InAl3As4 (space group Pmm2) | GFN1-xTB (tight binding) | cell volume per atom 22.6 Å^3/atom
Al1 F5 Rb2 (space group P4/mmm, tetragonal) | r2SCAN | cell volume per atom 18.0 Å^3/atom
Ti7Al6 (space group R-3m) | r2SCAN | cell volume per atom 16.4 Å^3/atom
ZrO (space group P4/nmm) | PBEsol | cell volume per atom 12.5 Å^3/atom [experiment: ZrO (Fm-3m): volume = 12.33 Å³/atom (diffraction)]